Simulation summary

Task: estimate the r²SCAN+rVV10 result for monoclinic BaPdBr5 [C2/c].
Answer: ratio of absorption cross-section to particle volume for a small sphere suspended in water at wavelengths of 400 to 700 nm 18 μm²/μm³ and ratio of absorption cross-section to particle volume for a small sphere suspended in water at wavelengths of 700 to 1350 nm 14 μm²/μm³

Task: estimate the r²SCAN+SOC result for cubic MnRhCuSn [F-43m].
Answer: orbital magnetic moment of manganese with spins along the a axis 0.012 μB and orbital magnetic moment of copper with spins along the a axis 0.002 μB

Q: What does r²SCAN+rVV10 give for AlTe [R-3m]?
A: The bulk modulus B_0 is 25 GPa.

Q: What does r²SCAN+U give for LiFeP2O7 [P21]?
A: The highest magnetic moment on any atom is 4.05 μB, the magnetic polarization J is 0.00 T and the energy change from FM to the most stable non-FM ordering is -13 meV per magnetic atom.
As measured, LiFeP2O7 (P21) has an ordered moment of 4.6 μB (for Fe, at 1.5 K).

Q: What does DFT-HSE06 give for Ca2SnSe3 [Immm]?
A: The calculated E_g (direct) is 1.75 eV, the calculated band-gap energy (incl. SOC) is 1.64 eV and the calculated lowest direct bandgap including spin-orbit interaction is 1.69 eV.

Q: What does r²SCAN+U give for orthorhombic MgNiSnO4 [Imma]?
A: The formation energy relative to the convex hull is 12 meV per atom, the calculated density is 5.49 g/cm³ and the ΔH_f (incl. SOC) is -2.059 eV per atom.

Task: estimate the GW (G0W0@r²SCAN) result for orthorhombic germanium(II) sulfide.
Answer: calculated E_g (direct) 1.83 eV, QP renormalization factor Z_VBM 0.76, Z factor at the conduction band edge 0.79, calculated band-gap energy (incl. SOC) 1.83 eV and calculated lowest direct bandgap including spin-orbit interaction 1.83 eV
Experimentally, it has a smallest direct gap of 1.59 eV (single crystal, 295 K, photoreflectance) and a band gap of 1.8 eV (300 K).

Q: What does DFT-r2SCAN give for thortveitite-type zinc pyrovanadate?
A: The electron effective mass at 27° from the normal to the ab plane is 1.4 m₀, the electron effective mass at 27° from the a axis is 1.9 m₀ and the electron effective mass m_e* along the b direction is 4.3 m₀.